Simulation summary

Na5AgPdF8 [Immm] by r2SCAN => density 4.02 g/cm³, energy above competing phases 52 meV/atom, cohesive energy 3.67 eV/atom
HfMo2B6 [No. 191] by PBE => theoretical band gap 0.0 eV
NiSi3P4 [No. 121], ε_biax = +1% in the (001) plane by PBEsol => volume 17 Å³/atom; vs experiment: unstrained NiSi3P4 (I-42m): volume 17.22 Å³/atom (diffraction)
HfWC [No. 156] by r2SCAN => bulk modulus 250 GPa
fcc platinum, at 5 GPa by LDA => volume 14 Å³/atom; vs experiment: Pt (Fm-3m) at ambient pressure: volume 15.08 Å³/atom (diffraction)
TiWAl6 [No. 123] by SevenNet-l3i5 (machine-learned potential) => shear modulus (Hill average) 35.65 GPa, Young's modulus (Hill average) 97.96 GPa, elastic constant C11 169.1 GPa, elastic constant C12 154.3 GPa, elastic constant C13 87.44 GPa, elastic constant C33 178.5 GPa
B3N2As [No. 119] by PBE => energy of formation -0.2 eV/atom
Hf3Zr2NiSn3 [No. 193] by r2SCAN => density 10.16 g/cm³, energy above competing phases 40 meV/atom, cohesive energy 5.51 eV/atom, states at Fermi level 0.81 per eV per atom